crystal & symmetry & system & method & result & measured \\
\hline
InGa$_2$N$_3$ & P3m1, No. 156 & - & PET-OMAD-S (machine-learned potential) & lowest optical phonon at the zone centre (negative if imaginary) 81.64 cm⁻¹; mean linear thermal expansion coefficient at 300 K 4.317 10⁻⁶/K; thermal expansion coefficient across the c axis at 300 K 5.165 10⁻⁶/K; thermal expansion coefficient along the c axis at 300 K 2.621 10⁻⁶/K; mean Grüneisen parameter at 300 K 0.837; heat capacity at constant pressure at 300 K 112.26 J/(mol K) & - \\
Mg$_3$Sc$_2$Si$_3$O$_{12}$ & Pnma, No. 62 & - & r2SCAN, harmonic, at constant volume & harmonic heat capacity at 298 K by r2SCAN 334 J/(mol K) & - \\
rock-salt NaCl & Fm$\bar{3}$m, No. 225 & - & GGA-PBE & mean linear thermal expansion coefficient at 300 K 41.85 10⁻⁶/K; mean Grüneisen parameter at 300 K 1.726; heat capacity at constant pressure at 300 K 51.16 J/(mol K); entropy at 298.15 K 74.32 J/(mol K) & linear thermal expansion coefficient 40.5 10⁻⁶/K (rock salt, 298 K), Grüneisen parameter 1.59 (300 K), heat capacity 50.5 J/(mol K) (298.15 K, evaluated compilation), standard entropy 17.2 cal/(mol K) (298 K, heat capacity integration) \\
YVO4 & I41/amd & - & GGA-PBEsol & mean linear thermal expansion coefficient at 300 K 3.804 10⁻⁶/K; mean Grüneisen parameter at 300 K 0.662; heat capacity at constant pressure at 300 K 111.78 J/(mol K); entropy at 298.15 K 115.56 J/(mol K) & linear thermal expansion coefficient 7.3 10⁻⁶/K, heat capacity 104 J/(mol K) (single crystal, 300 K) \\
BaBiO$_2$I & Cmcm, No. 63 & - & PET-OMAD, quasi-harmonic to first order, at constant pressure (on a structure that the potential relaxed and DFT didn't) & heat capacity at constant pressure at 300 K by a learned potential 115.5 J/(mol K) & - \\
Au2TlPb3 & P-4m2 & - & PBEsol, harmonic & ratio of the lowest phonon gap's upper edge to its lower (1 if there is no gap) by PBEsol 1; zero-point energy by PBEsol 12.0 meV per atom; vibrational entropy at 298 K by PBEsol 342.0 J/(mol K) & - \\
LuNbC$_2$ & R$\bar{3}$m, No. 166 & - & PBEsol, harmonic, at constant volume & harmonic heat capacity at 298 K by PBEsol 75.6 J/(mol K) & - \\
rock-salt BaSe & Fm$\bar{3}$m, No. 225 & - & GGA-PBE & mean linear thermal expansion coefficient at 300 K 15.48 10⁻⁶/K; mean Grüneisen parameter at 300 K 1.516; heat capacity at constant pressure at 300 K 50.06 J/(mol K); entropy at 298.15 K 93.52 J/(mol K) & standard entropy 89.6 J/(mol K) (298 K) \\
Ta$_2$AuBe$_2$ & P4/mbm, No. 127 & element: Au & PBEsol, harmonic, at constant volume & harmonic heat capacity at 298 K by PBEsol 101.0 J/(mol K) & - \\
La$_4$Si$_3$ & I$\bar{4}$3d, No. 220 & - & r2SCAN, quasi-harmonic to first order, at constant pressure, with the electrons' part, if any & heat capacity at constant pressure at 300 K by r2SCAN 169.4 J/(mol K) & - \\
Cd$_3$SnSe$_4$ & P4/mmm, No. 123 & - & GGA-PBEsol & lowest optical phonon at the zone centre (negative if imaginary) 33.23 cm⁻¹; mean linear thermal expansion coefficient at 300 K 19.80 10⁻⁶/K; thermal expansion coefficient across the c axis at 300 K 21.67 10⁻⁶/K; thermal expansion coefficient along the c axis at 300 K 16.05 10⁻⁶/K; mean Grüneisen parameter at 300 K 2.260; heat capacity at constant pressure at 300 K 204.16 J/(mol K) & - \\
MnSiF$_6$ & P312, No. 149 & - & PET-OMat, quasi-harmonic to first order, at constant pressure (on a structure that the potential relaxed and DFT didn't) & heat capacity at constant pressure at 300 K by a learned potential 156.8 J/(mol K) & - \\
YCu$_{26}$ & Fm$\bar{3}$m, No. 225 & - & r2SCAN, harmonic, at constant volume & harmonic heat capacity at 298 K by r2SCAN 637 J/(mol K) & - \\
BN & F$\bar{4}$3m, No. 216 & external pressure of 10 GPa & GGA-PBEsol & mean linear thermal expansion coefficient at 300 K 1.392 10⁻⁶/K; mean Grüneisen parameter at 300 K 0.784; heat capacity at constant pressure at 300 K 15.568 J/(mol K); entropy at 298.15 K 6.408 J/(mol K) & BN (cubic (β), F-43m) at ambient pressure: heat capacity 16.6 J/(mol K); BN (phase not stated) at ambient pressure: standard entropy 15 J/(mol K) (298 K); BN (zinc blende, F-43m) at ambient pressure: linear thermal expansion coefficient 1.2 10⁻⁶/K (300 K) \\
TlGaCl4 & I41/a & - & PBEsol, harmonic & ratio of the lowest phonon gap's upper edge to its lower (1 if there is no gap) by PBEsol 1.19; zero-point energy by PBEsol 25.6 meV per atom; vibrational entropy at 298 K by PBEsol 272.4 J/(mol K) & - \\
CaPrCu$_2$ & Fm$\bar{3}$m, No. 225 & - & a learned potential, harmonic, at constant volume, on a structure that the potential relaxed and DFT didn't & harmonic heat capacity at 298 K by a learned potential 97.2 J/(mol K) & - \\
T2-W$_5$SiB$_2$ & - & - & PBEsol, harmonic, at constant volume & harmonic heat capacity at 298 K by PBEsol 167.2 J/(mol K) & - \\
CaGaSnH & P3m1 & - & GGA-PBEsol & entropy at 298.15 K 121.84 J/(mol K) & - \\
CrAsO$_4$ & P$\bar{4}$2$_1$m, No. 113 & - & PBEsol, harmonic & ratio of the lowest phonon gap's upper edge to its lower (1 if there is no gap) by PBEsol 1.11; zero-point energy by PBEsol 78.1 meV per atom; vibrational entropy at 298 K by PBEsol 87.0 J/(mol K); harmonic heat capacity at 298 K by PBEsol 106.2 J/(mol K) & CrAsO4 (phase not stated): heat capacity 119.1 J/(mol K) (298.15 K) \\
Ti$_2$VB$_6$ & R$\bar{3}$m, No. 166 & - & PET-OMAD-S (machine-learned potential) & mean linear thermal expansion coefficient at 300 K 5.140 10⁻⁶/K; mean Grüneisen parameter at 300 K 1.256; heat capacity at constant pressure at 300 K 133.11 J/(mol K); entropy at 298.15 K 85.221 J/(mol K) & - \\
rutile ZnF$_2$ & - & - & GGA-PBEsol & lowest optical phonon at the zone centre (negative if imaginary) 57.96 cm⁻¹; mean linear thermal expansion coefficient at 300 K 6.894 10⁻⁶/K; mean Grüneisen parameter at 300 K 0.738; heat capacity at constant pressure at 300 K 65.52 J/(mol K); entropy at 298.15 K 76.56 J/(mol K) & linear thermal expansion coefficient 9.8 10⁻⁶/K, Grüneisen parameter 0.97, heat capacity 65.7 J/(mol K) (298.15 K, evaluated compilation), standard entropy 73.7 J/(mol K) (298 K) \\
LiCa2SiN3 & C2/c & - & a learned potential, harmonic, on a structure that the potential relaxed and DFT didn't & ratio of the lowest phonon gap's upper edge to its lower (1 if there is no gap) by a learned potential 1.02; zero-point energy by a learned potential 74.1 meV per atom; vibrational entropy at 298 K by a learned potential 121.1 J/(mol K) & - \\
LuU$_2$N$_3$ & I4/mmm, No. 139 & - & PET-OMat, harmonic, at constant volume, on a structure that the potential relaxed and DFT didn't & harmonic heat capacity at 298 K by a learned potential 127.8 J/(mol K) & - \\
SbIO$_6$ & R$\bar{3}$, No. 148 & element: Sb & r2SCAN+rVV10, harmonic, at constant volume & harmonic heat capacity at 298 K by r2SCAN 141.6 J/(mol K) & - \\
ThPtGe & P63mc & - & PBEsol, harmonic, at constant volume & harmonic heat capacity at 298 K by PBEsol 72.3 J/(mol K) & - \\
LaBi$_3$ & Pm$\bar{3}$m, No. 221 & - & GGA-PBEsol & lowest optical phonon at the zone centre (negative if imaginary) 74.38 cm⁻¹; mean linear thermal expansion coefficient at 300 K 18.58 10⁻⁶/K; mean Grüneisen parameter at 300 K 2.386; heat capacity at constant pressure at 300 K 104.48 J/(mol K); entropy at 298.15 K 223.48 J/(mol K) & - \\
γ-CuBr & - & - & GGA-PBEsol & mean linear thermal expansion coefficient at 300 K 10.87 10⁻⁶/K; mean Grüneisen parameter at 300 K 0.979; heat capacity at constant pressure at 300 K 48.78 J/(mol K); entropy at 298.15 K 88.28 J/(mol K) & linear thermal expansion coefficient 19 10⁻⁶/K (293 to 423 K), heat capacity 54.72 J/(mol K) (298 K), standard entropy 96.11 J/(mol K) (298 K) \\
RhHgPb & P4/mbm, No. 127 & - & PBEsol, quasi-harmonic to first order, at constant pressure & heat capacity at constant pressure at 300 K by PBEsol 75.9 J/(mol K) & - \\
RuIr & P$\bar{6}$m2, No. 187 & - & GGA-PBEsol & entropy at 298.15 K 62.52 J/(mol K) & - \\
SrLaTc$_4$Si$_4$ & Cmmm, No. 65 & - & a learned potential, quasi-harmonic to first order, at constant pressure, on a structure that the potential relaxed and DFT didn't & heat capacity at constant pressure at 300 K by a learned potential 226 J/(mol K) & - \\
Li$_3$As & P6$_3$/mmc, No. 194 & - & PET-OMAD-S (machine-learned potential) & entropy at 298.15 K 94.44 J/(mol K) & - \\
ordered RbI$_{0.25}$Br$_{0.75}$ & Pm$\bar{3}$m, No. 221 & - & GGA-PBEsol & mean electronic relative permittivity 2.653; mean linear thermal expansion coefficient at 300 K 42.62 10⁻⁶/K; mean Grüneisen parameter at 300 K 1.710; heat capacity at constant pressure at 300 K 52.70 J/(mol K); entropy at 298.15 K 112.30 J/(mol K); long-wavelength refractive index (mean over directions) 1.629 & - \\